Within PBEsol with spin–orbit coupling, tetragonal Hf₂PdSb₃ in P4̄m2 is found to have a λ_ep of 0.53, a Σλ_ν/λ for the three lowest phonon branches (ν = 1–3) of 28 %, a SC transition temperature (Tc) of 1.1 K, a T_c (anisotropic) of 1.2 K, a superconducting transition temperature from the McMillan formula of 1.3 K and an Allen-Dynes superconducting critical temperature of 1.3 K.
Within r2SCAN meta-GGA, rocksalt thorium monophosphide is found to have a λ_ep of 0.37, a Σλ_ν/λ for the three lowest phonon branches (ν = 1–3) of 73 %, a SC transition temperature (Tc) of 0.13 K, a T_c (anisotropic) of 0.18 K, a superconducting transition temperature from the McMillan formula of 0.15 K and an Allen-Dynes superconducting critical temperature of 0.15 K.
In experiments on WB (I41/amd), the superconducting temperature is 4.3 K. α-tungsten monoboride in I4₁/amd was studied in r2SCAN meta-GGA, where its λ_ep equals 0.47, its Σλ_ν/λ for the three lowest phonon branches (ν = 1–3) equals 25 %, its SC transition temperature (Tc) equals 1.2 K, its T_c (anisotropic) equals 1.4 K, its superconducting transition temperature from the McMillan formula equals 1.5 K and its Allen-Dynes superconducting critical temperature equals 1.5 K.
Within DFT (PBEsol), orthorhombic Mn₃Sn₂ in Pnma is found to have an EPC constant λ for minority-spin electrons of 0.87 and a transport EPC parameter in the minority spin channel of 0.87.
Within r2SCAN meta-GGA, rhombohedral ordered Zr₀.₅Ti₀.₅N in R3̄m is found to have a λ_ep of 0.82, a Σλ_ν/λ for the three lowest phonon branches (ν = 1–3) of 46 %, a SC transition temperature (Tc) of 13 K, a T_c (anisotropic) of 14 K, a superconducting transition temperature from the McMillan formula of 14 K and an Allen-Dynes superconducting critical temperature of 15 K.
Within r2SCAN meta-GGA, D023 hafnium trialuminide in I4/mmm is found to have a λ_ep of 0.23, a Σλ_ν/λ for the three lowest phonon branches (ν = 1–3) of 21 %, a SC transition temperature (Tc) of 0.00 K, a T_c (anisotropic) of 0.00 K, an electronic specific heat coefficient γ including electron-phonon enhancement of 3.0 mJ/(K² mol of formula units) and a total density of states at E_F (spin up + spin down) of 0.26 per eV per atom.
In the lab, TiO (phase not stated) shows a superconducting temperature of 0.58 K. Within r2SCAN meta-GGA, TiO in P-62m is found to have a λ_ep of 0.10, a Σλ_ν/λ for the three lowest phonon branches (ν = 1–3) of 36 %, a SC transition temperature (Tc) of 0.00 K, a T_c (anisotropic) of 0.00 K, an electronic specific heat coefficient γ including electron-phonon enhancement of 0.45 mJ/(K² mol of formula units) and a total density of states at E_F (spin up + spin down) of 0.09 per eV per atom.
When Pd2Sn (Pnma) is measured, the superconducting temperature is 0.41 K (C37). paolovite (Pd₂Sn) was studied in PBEsol with spin–orbit coupling, where its λ_ep equals 0.35, its Σλ_ν/λ for the three lowest phonon branches (ν = 1–3) equals 29 %, its SC transition temperature (Tc) equals 0.00 K, its T_c (anisotropic) equals 0.00 K, its electronic specific heat coefficient γ including electron-phonon enhancement equals 3.7 mJ/(K² mol of formula units) and its total density of states at E_F (spin up + spin down) equals 0.39 per eV per atom.
In experiments on La3S4 (I-43d), the superconducting temperature is 8.2 K (Th3P4 type). Within r2SCAN meta-GGA, La3S4 in I-43d is found to have a λ_ep of 1.61, a Σλ_ν/λ for the three lowest phonon branches (ν = 1–3) of 17 %, a SC transition temperature (Tc) of 16 K, a T_c (anisotropic) of 17 K, a superconducting transition temperature from the McMillan formula of 15 K and an Allen-Dynes superconducting critical temperature of 17 K.
Within PBEsol with spin–orbit coupling, Sc5Sb4Te in I4/m is found to have a λ_ep of 0.16, a Σλ_ν/λ for the three lowest phonon branches (ν = 1–3) of 11 %, a SC transition temperature (Tc) of 0.00 K, a T_c (anisotropic) of 0.00 K, an electronic specific heat coefficient γ including electron-phonon enhancement of 7.6 mJ/(K² mol of formula units) and a total density of states at E_F (spin up + spin down) of 0.28 per eV per atom.
As measured, IrGe (Pnma) has an electron–phonon coupling constant of 0.78 (polycrystal, by McMillan's formula, McMillan formula from measured Tc and calorimetric Debye temperature) and a superconducting temperature of 4.7 K (B13, MnP type). orthorhombic IrGe in Pnma was studied in PBEsol with spin–orbit coupling, where its λ_ep equals 0.80, its Σλ_ν/λ for the three lowest phonon branches (ν = 1–3) equals 48 %, its SC transition temperature (Tc) equals 3.5 K, its T_c (anisotropic) equals 3.9 K, its superconducting transition temperature from the McMillan formula equals 3.9 K and its Allen-Dynes superconducting critical temperature equals 4.1 K.
orthorhombic ScCuSi in Pnma was studied in r2SCAN meta-GGA, where its λ_ep equals 0.19, its Σλ_ν/λ for the three lowest phonon branches (ν = 1–3) equals 18 %, its SC transition temperature (Tc) equals 0.00 K, its T_c (anisotropic) equals 0.00 K, its electronic specific heat coefficient γ including electron-phonon enhancement equals 2.5 mJ/(K² mol of formula units) and its total density of states at E_F (spin up + spin down) equals 0.30 per eV per atom.